DFT results

compound & space group & case & theory & lattice parameter a [Å] & lattice constant b [Å] & c [Å] & mass density [g/cm³] & average nearest-neighbor distance ⟨dNN⟩ [Å] & shortest bond length from S to its first coordination sphere [Å] & measured \\
\hline
triclinic Al2C6Cl10N2S4 & P-1 & +1% uniaxial deformation along [001] & HSE06+D3 & 7.197 & 7.338 & 11.44 & 1.913 & 1.758 & 1.543 & Al2C6Cl10N2S4 (P-1): a = 7.202, b = 7.229, c = 11.284 Å (293 K, X-ray diffraction, on the paper's own axes) \\